Formula  Space group  Theory  Remark  Result  lab value
Al₄Mn₃WSi₄  P4/mmm  r2SCAN  the magnetic order is undecided  maximum atomic magnetic moment μ_max 2.85 μ_B; saturation magnetisation μ_0M_s 0.17 T; magnitude of the spin polarization at the Fermi level 37 %; ferromagnetic stabilization energy relative to the lowest competing magnetic order 0.0 meV per magnetic atom  -
Mn₂Sr₂Sb₂O  P6₃/mmc  r2SCAN+rVV10  -  maximum atomic magnetic moment μ_max 3.59 μ_B; saturation magnetisation μ_0M_s 0.00 T; ferromagnetic stabilization energy relative to the lowest competing magnetic order -158 meV per magnetic atom  -
V₆Zr₄ScYN₆  Pmm2  r2SCAN  -  maximum atomic magnetic moment μ_max 1.13 μ_B; saturation magnetisation μ_0M_s 0.00 T; magnitude of the spin polarization at the Fermi level 0.00 %  -
BiIr2O7  Imma  r2SCAN+rVV10  the magnetic order is undecided  maximum atomic magnetic moment μ_max 0.19 μ_B; saturation magnetisation μ_0M_s 0.00 T; magnitude of the spin polarization at the Fermi level 0.00 %; ferromagnetic stabilization energy relative to the lowest competing magnetic order -3 meV per magnetic atom  -
Zn₂FeEr  P1̄  r2SCAN  4f moments left out; the magnetic order is undecided  maximum atomic magnetic moment μ_max 2.88 μ_B; saturation magnetisation μ_0M_s 0.44 T; magnitude of the spin polarization at the Fermi level 17 %; ferromagnetic stabilization energy relative to the lowest competing magnetic order 0.0 meV per magnetic atom  -
FeKF₄  Cmcm  r2SCAN+U  -  maximum atomic magnetic moment μ_max 4.03 μ_B; saturation magnetisation μ_0M_s 0.00 T; ferromagnetic stabilization energy relative to the lowest competing magnetic order -96 meV per magnetic atom  -
L12 MnPt3  Pm-3m  r2SCAN  -  maximum atomic magnetic moment μ_max 4.06 μ_B; saturation magnetisation μ_0M_s 0.89 T; magnitude of the spin polarization at the Fermi level 22 %; ferromagnetic stabilization energy relative to the lowest competing magnetic order 29 meV per magnetic atom  ordered moment 3.6 μB (Cu3Au type, for Mn, 77 K, atomically ordered), saturation magnetisation 0.8 T (AuCu3 type, 80 K)
Ni₂GeO₄  Fd3̄m  r2SCAN+U+rVV10  -  maximum atomic magnetic moment μ_max 1.70 μ_B; saturation magnetisation μ_0M_s 0.00 T; ferromagnetic stabilization energy relative to the lowest competing magnetic order -3 meV per magnetic atom  ordered moment 2.2 μB (cubic, for Ni, 4.2 K)
V₂Hf₅Cr₄Sc₂Ba₈As₂O₂₀  P4/mmm  PBEsol  the magnetic order is undecided  maximum atomic magnetic moment μ_max 0.95 μ_B; saturation magnetisation μ_0M_s 0.07 T; magnitude of the spin polarization at the Fermi level 48 %  -
K2MnF6  P63mc  r2SCAN+U  the magnetic order is undecided  maximum atomic magnetic moment μ_max 2.50 μ_B; saturation magnetisation μ_0M_s 0.27 T; ferromagnetic stabilization energy relative to the lowest competing magnetic order 0.0 meV per magnetic atom  -
Mn₂NiHgO₆  Cmcm  r2SCAN+U  -  maximum atomic magnetic moment μ_max 2.65 μ_B; saturation magnetisation μ_0M_s 0.00 T; ferromagnetic stabilization energy relative to the lowest competing magnetic order -20 meV per magnetic atom  -
CuNi₆Co  Fm3̄m  r2SCAN  -  maximum atomic magnetic moment μ_max 2.08 μ_B; saturation magnetisation μ_0M_s 0.80 T; magnitude of the spin polarization at the Fermi level 69 %; ferromagnetic stabilization energy relative to the lowest competing magnetic order 64 meV per magnetic atom  -
MoZnO₃  R3̄c  r2SCAN+U  the magnetic order is undecided  maximum atomic magnetic moment μ_max 1.18 μ_B; saturation magnetisation μ_0M_s 0.42 T; ferromagnetic stabilization energy relative to the lowest competing magnetic order 1 meV per magnetic atom  -
Pt2TiGe  Pmm2  r2SCAN  the magnetic order is undecided  maximum atomic magnetic moment μ_max 0.07 μ_B; saturation magnetisation μ_0M_s 0.00 T; magnitude of the spin polarization at the Fermi level 3 %; ferromagnetic stabilization energy relative to the lowest competing magnetic order 2 meV per magnetic atom  -
Co₇Fe₃  C2/m  r2SCAN  -  maximum atomic magnetic moment μ_max 3.01 μ_B; saturation magnetisation μ_0M_s 2.28 T; magnitude of the spin polarization at the Fermi level 62 %; ferromagnetic stabilization energy relative to the lowest competing magnetic order 161 meV per magnetic atom  Co7Fe3 (Im-3m): saturation magnetisation 1.933 T (298 K)
FeLiAsO₄  Pc  r2SCAN+U  -  maximum atomic magnetic moment μ_max 3.32 μ_B; saturation magnetisation μ_0M_s 0.00 T; ferromagnetic stabilization energy relative to the lowest competing magnetic order -1.8 meV per magnetic atom  -
Mn3O  P4/nmm  r2SCAN  the magnetic order is undecided  maximum atomic magnetic moment μ_max 4.03 μ_B; saturation magnetisation μ_0M_s 1.05 T; magnitude of the spin polarization at the Fermi level 73 %; ferromagnetic stabilization energy relative to the lowest competing magnetic order -186 meV per magnetic atom  -
Ru₂AuYO₆  P2₁/c  r2SCAN  -  maximum atomic magnetic moment μ_max 1.24 μ_B; saturation magnetisation μ_0M_s 0.00 T; magnitude of the spin polarization at the Fermi level 0.00 %; ferromagnetic stabilization energy relative to the lowest competing magnetic order -76 meV per magnetic atom  -
AuPd₄  I4/m  r2SCAN  -  maximum atomic magnetic moment μ_max 0.33 μ_B; saturation magnetisation μ_0M_s 0.20 T; magnitude of the spin polarization at the Fermi level 68 %; ferromagnetic stabilization energy relative to the lowest competing magnetic order 7 meV per magnetic atom  -
Li4NbV2Mo5N12  P-6  r2SCAN  -  maximum atomic magnetic moment μ_max 0.75 μ_B; saturation magnetisation μ_0M_s 0.08 T; magnitude of the spin polarization at the Fermi level 56 %; ferromagnetic stabilization energy relative to the lowest competing magnetic order 7.7 meV per magnetic atom  -
PuPb2  I41/amd  r2SCAN  -  maximum atomic magnetic moment μ_max 5.33 μ_B; saturation magnetisation μ_0M_s 0.00 T; magnitude of the spin polarization at the Fermi level 0.00 %; ferromagnetic stabilization energy relative to the lowest competing magnetic order -29 meV per magnetic atom  -
Mn3AlC  Pm-3m  r2SCAN  -  maximum atomic magnetic moment μ_max 2.96 μ_B; saturation magnetisation μ_0M_s 0.00 T; magnitude of the spin polarization at the Fermi level 0.00 %; ferromagnetic stabilization energy relative to the lowest competing magnetic order -16 meV per magnetic atom  ordered moment 1.25 μB (perovskite type, for Mn), net moment 0.72 μB/atom (extrapolated to 0 K, from the saturation magnetisation, on an induction-melted alloy)
Mn₈Ni₂N₉  Cmmm  r2SCAN  the magnetic order is undecided  maximum atomic magnetic moment μ_max 3.34 μ_B; saturation magnetisation μ_0M_s 0.06 T; magnitude of the spin polarization at the Fermi level 4 %; ferromagnetic stabilization energy relative to the lowest competing magnetic order -111 meV per magnetic atom  -
FeCaTeO₆  P312  r2SCAN  -  maximum atomic magnetic moment μ_max 1.66 μ_B; saturation magnetisation μ_0M_s 0.21 T  -
Fe₅ZrGe  Pmma  r2SCAN  the magnetic order is undecided  maximum atomic magnetic moment μ_max 2.83 μ_B; saturation magnetisation μ_0M_s 1.51 T; magnitude of the spin polarization at the Fermi level 43 %; ferromagnetic stabilization energy relative to the lowest competing magnetic order 3 meV per magnetic atom  -
PtMn₂O₆  P4₂/mnm  r2SCAN  -  maximum atomic magnetic moment μ_max 2.39 μ_B; saturation magnetisation μ_0M_s 0.00 T; ferromagnetic stabilization energy relative to the lowest competing magnetic order -61 meV per magnetic atom  -
h-ScMnO₃  -  r2SCAN  -  maximum atomic magnetic moment μ_max 3.13 μ_B; saturation magnetisation μ_0M_s 0.29 T  ordered moment 4 μB (hexagonal YMnO3 type, for Mn, approximate, neutron diffraction)
Ru₂FePa  I4/mmm  r2SCAN  -  maximum atomic magnetic moment μ_max 3.00 μ_B; saturation magnetisation μ_0M_s 0.60 T; magnitude of the spin polarization at the Fermi level 18 %  -
CrInF₆  R3̄  HSE06  the magnetic order is undecided  maximum atomic magnetic moment μ_max 2.43 μ_B; saturation magnetisation μ_0M_s 0.31 T; ferromagnetic stabilization energy relative to the lowest competing magnetic order 0.0 meV per magnetic atom  -
CoTe₂O₅  Pbcn  r2SCAN+U  -  maximum atomic magnetic moment μ_max 2.64 μ_B; saturation magnetisation μ_0M_s 0.00 T; ferromagnetic stabilization energy relative to the lowest competing magnetic order -5 meV per magnetic atom  -
Al₈Fe₄Ca  I4/mmm  r2SCAN  -  maximum atomic magnetic moment μ_max 2.13 μ_B; saturation magnetisation μ_0M_s 0.48 T; magnitude of the spin polarization at the Fermi level 35 %; ferromagnetic stabilization energy relative to the lowest competing magnetic order 26 meV per magnetic atom  ordered moment 0.714 μB (for Fe, 4 K, neutron powder diffraction)
SnVO3F  P21/c  r2SCAN+rVV10  the magnetic order is undecided  maximum atomic magnetic moment μ_max 1.54 μ_B; saturation magnetisation μ_0M_s 0.34 T; magnitude of the spin polarization at the Fermi level 100 %; ferromagnetic stabilization energy relative to the lowest competing magnetic order 0.0 meV per magnetic atom  -